DFT-r2SCAN run on NbFe4Pd in F-43m finished: volume = 13.2 Å³ per atom
DFT-PBEsol run on Mg2PtSn in P63/mmc finished: volume = 19.3 Å³ per atom
SOGGA11 run on trigonal NbTi2Si2C5 in P3m1 finished: volume = 12.2 Å³ per atom
DFT-r2SCAN run on tetragonal Sc6Ru4FeCo in P4/mmm, uniaxial strain ε = +2% along [100] (remark: doubtful) finished: volume = 16.4 Å³ per atom
r2SCAN+rVV10 run on orthorhombic CoSeI in Pmmn finished: volume = 23.9 Å³ per atom
DFT-r2SCAN run on tetragonal Rb4IrO4 in I4/m finished: volume = 20.9 Å³ per atom
r2SCAN+rVV10 run on monoclinic C8H3NOS2 in P21/c finished: volume = 12.6 Å³ per atom
HSE12s run on cubic TaNiSi in F-43m, pressure: 20 GPa finished: volume = 13.6 Å³ per atom
DFT-r2SCAN run on YNiGe2 in Immm finished: volume = 17.5 Å³ per atom
DFT-r2SCAN run on monoclinic Mg8Ag2Sn in C2/m finished: volume = 22.1 Å³ per atom
DFT-r2SCAN run on rhombohedral La2C in R-3m finished: volume = 28.2 Å³ per atom
DFT-r2SCAN run on rhombohedral Zr3Co8Cu in R3m finished: volume = 13.4 Å³ per atom
DFT-r2SCAN run on trigonal Cd4SnSiO8 in P3m1 finished: volume = 14.2 Å³ per atom
DFT-PBEsol run on orthorhombic Cu2Ni in Cmcm finished: volume = 10.9 Å³ per atom
DFT-r2SCAN run on triclinic Fe2Rh4Pt3 in P-1 finished: volume = 14.1 Å³ per atom
DFT-r2SCAN run on perovskite LaLuO3 finished: volume = 14.6 Å³ per atom
DFT-HSE06 run on hexagonal Fe3PbSi2 in P-6m2 finished: volume = 16.6 Å³ per atom
r2SCAN+U+rVV10 run on cubic Fr2LiMoBr6 in Fm-3m finished: volume = 31.4 Å³ per atom
DFT-HSE06 run on orthorhombic Li2SiSSe2 in Cmc21 finished: volume = 21.8 Å³ per atom
DFT-PBEsol run on orthorhombic AlHI in Immm finished: volume = 23.6 Å³ per atom
DFT-r2SCAN run on monoclinic Ti2Pd4Pt in C2/m finished: volume = 15.0 Å³ per atom
DFT-HSE06 run on tetragonal ZnTaNbO6 in P42nm finished: volume = 11.5 Å³ per atom
DFT-r2SCAN run on TiSe2 in Fd-3m finished: volume = 22.6 Å³ per atom [experiment: TiSe2 (P-3m1): volume 21.60 Å³/atom (diffraction)]
DFT-r2SCAN run on orthorhombic LuRhGe in Pnma finished: volume = 17.8 Å³ per atom [experiment: volume 17.73 Å³/atom (diffraction)]
DFT-r2SCAN run on rhombohedral SrCO3 in R32 finished: volume = 14.5 Å³ per atom [experiment: SrCO3 (Pnma): volume 12.95 Å³/atom (diffraction)]
DFT-r2SCAN run on tetragonal Ag8Cu8Hg7CoGe8S32 in I-4 finished: volume = 21.2 Å³ per atom
r2SCAN+rVV10 run on monoclinic Ga2SnBi in P21/m finished: volume = 24.9 Å³ per atom
DFT-r2SCAN run on tetragonal CaSc2Si2 in P4/mbm finished: volume = 21.1 Å³ per atom
DFT-PBEsol run on rhombohedral Y3TiCo8 in R3m, pressure: 5 GPa finished: volume = 13.2 Å³ per atom
vdW-DF3-opt2 run on GaAl6Sb7 in R3m finished: volume = 29.6 Å³ per atom
DFT-r2SCAN run on cubic ScMgPdIn in F-43m finished: volume = 18.5 Å³ per atom
DFT (LDA) run on tetragonal Ir2InGa in P4/mmm finished: volume = 15.0 Å³ per atom